According to r2SCAN, LiLuF4 (lithium lutetium fluoride) (I4_1/a) has an electron Frohlich coupling of 3.71, an electron polaron binding of 216 meV, an electron polaron mass of 1.3 m_e and a mean longitudinal polar phonon of 55 meV.
At the HSE06 level, Gd3Al5O12 (Ia-3d) shows a calculated least direct gap of 5.99 eV and a calculated band gap with spin-orbit coupling of 5.97 eV. In the lab, it shows an optical gap of 5.87 eV (garnet, UV/vis absorption).
According to PET-OMat-S+D3(BJ) (machine-learned potential), Rb4SSe (P4/mmm) has a formation energy of -1.10 eV per atom.
At the r2SCAN level, Ba2CdCu (R3m) (on the lattice of Ba2AgCu) shows a lowest optical phonon at the zone centre (negative if imaginary) of 42.61 cm⁻¹.
According to r²SCAN+rVV10, CaYbI4 (C2/m) has a hole mass (along b) of 27 m_e.
At the r2SCAN level, BiZn2Pd8 (C2/m) shows a reflectance (450 nm) of 55 %, a reflectance (550 nm) of 59 %, a reflectance (633 nm) of 62 % and a reflectance (650 nm) of 63 %.
At the diffusion Monte Carlo on cohesion (with LDA's fixed nodes, against r²SCAN+rVV10) level, BaAs2P (C2/m) shows a correction by diffusion Monte Carlo to the cohesive energy of -0.28 eV per atom.
At the r2SCAN level, AgCsSeF6 (P312) (on the lattice of CsKSeF6) (remark: without LO-TO splitting) shows a highest zone-center phonon frequency of 505 cm⁻¹.
At the r2SCAN level, MgSr6Te8O22 (P1) shows a nearest neighbours (Te–O) of 1.84 Å, a nearest neighbours (Mg–O) of 1.99 Å and a nearest neighbours (Sr–O) of 2.42 Å.
According to r²SCAN+U, CaCo12O19 (P63/mmc) has a nearest neighbours (Co–O) of 1.84 Å and a nearest neighbours (Ca–O) of 2.54 Å.
According to PBEsol, orthorhombic-I zirconia (-1.6% biaxial strain in the (001) plane) has a volume of 10.9 Å³ per atom. In the lab, unstrained ZrO2 (P21/c) shows a volume of 11.70 Å³/atom (diffraction).
According to HSE06, the Al-Si pair (Al_C–Si_C) in cubic diamond (carbon) has a metastable transition level above valence band (-1/-2) of 5.26 eV, a metastable transition level below conduction band (-1/-2) of 0.04 eV, a metastable transition level above valence band (-2/-3) of 5.24 eV and a metastable transition level below conduction band (-2/-3) of 0.07 eV.
According to r2SCAN, InRh3 (I4/mmm) has a mean interband ε2 from 800 to 2500 nm of 66.
According to HSE06, HfP2S6 (R3) has a calculated band gap of 2.92 eV.
According to r2SCAN, Al4Nb2Sc(101) (I4/mmm) (2 Al termination above Nb) has a tensile surface stress averaged over directions of 1.2 N/m.
At the r2SCAN level, Fe in place of Al or In at the interface of In0.5Al0.5As on InP(001) (1.43×10¹⁴ per cm²) shows a segregation energy (from the interior of InP) of -0.03 eV, a segregation energy (from the interior of In0.5Al0.5As) of -0.12 eV, a partition energy (inside In0.5Al0.5As less inside InP) of 0.09 eV and a shift of the band offsets (In0.5Al0.5As less InP) of -0.02 eV.
According to r2SCAN, ZnNi9Co2 (P4/mmm) has a volume of 10.7 Å³ per atom.
According to r2SCAN, ZrNbNiP (P21/m) has a calculated band gap of 0.00 eV.
At the r2SCAN level, Ni2CaSrP2 (P-3m1) shows a volume of 18.8 Å³ per atom.
At the PET-OMAD-S (machine-learned potential) level, Cd3S2Se (C2/c) shows a formation energy of -0.51 eV per atom.
At the r2SCAN level, Ir2ScY2 (P4/mbm) shows a permittivity at 633 nm (ε1) of 0.14 and a permittivity at 633 nm (ε2) of 22.
According to r2SCAN, CdPb2STe2 (I4/mmm) has a hole mass (harmonic mean over directions) of 0.139 m_e.
At the r²SCAN+U level, VEuF6 (R-3) shows a permittivity at 633 nm (ε1) of 2.3 and a permittivity at 633 nm (ε2) of 0.05.
At the r2SCAN level, a Zr atom occupying a Ta lattice site in Al3Mn4Ta (P4/mmm) (1 in 4) (remark: doubtful: the cells may be in different spin or electronic states, so their differences needn't come from the stated change) shows a density of states within about 0.4 eV of the Fermi level of 0.642 states/eV per atom, a spin polarisation near the Fermi level of -21.93 %, a net spin moment of the cell of 39.82 μB and a largest spin moment on one atom of 3.272 μB.
At the TM level, Ni4P2O9 (Pnma) shows a net magnetic moment of 0.53 μB per atom.
According to r²SCAN+rVV10, TlYGeTe3 (P21/m) has a calculated band gap of 0.82 eV.
According to r2SCAN, ZrSrSi3O9 (P-6c2) (at 300 K) has a lattice thermal conductivity within one 100 nm grain (a) of 2.0 W/(m K), a lattice thermal conductivity within one 100 nm grain (b) of 2.0 W/(m K) and a lattice thermal conductivity within one 100 nm grain (c) of 3.0 W/(m K).
According to r2SCAN, EuCuP (P63/mmc) has a colour CIELAB (L*) of 69, a colour CIELAB (a*) of -3, a colour CIELAB (b*) of -3 and a colour CIELAB (C*) of 4.
At the HSE06+SOC level, electrons in PtP2O7 (P21/c) shows a Seebeck coefficient at 600 K (doping 1e+18 per cm³) of -645 μV/K, a Seebeck coefficient at 600 K (doping 1e+19 per cm³) of -447 μV/K, a Seebeck coefficient at 600 K (doping 1e+20 per cm³) of -254 μV/K and a Seebeck coefficient at 600 K (doping 1e+21 per cm³) of -113 μV/K.
According to r2SCAN, HoRuGa3 (Pm-3m) has a root mean square Fermi speed of 0.49 ×10⁶ m/s, a coupling weighted logarithmic mean phonon energy of 13 meV, a coupling weighted root mean square phonon energy of 16 meV, a lambda times mean square phonon energy of 110 meV², a phonon energy below which half of lambda lies of 14 meV and a highest phonon energy of 31 meV.
At the r2SCAN level, LaCrPoO6 (P-31c) shows a nearest neighbours (Cr–O) of 1.96 Å, a nearest neighbours (Po–O) of 2.08 Å and a nearest neighbours (La–O) of 2.45 Å.
According to r2SCAN, the (102) surface of Sc2IrPt (P4/mmm) (ending in Sc2IrPt over Sc2IrPt) has an outer atoms move out from slab middle (Sc) of 0.05 Å, an outer atoms move out from slab middle (Pt) of -0.14 Å and an outer atoms move out from slab middle (Ir) of -0.24 Å.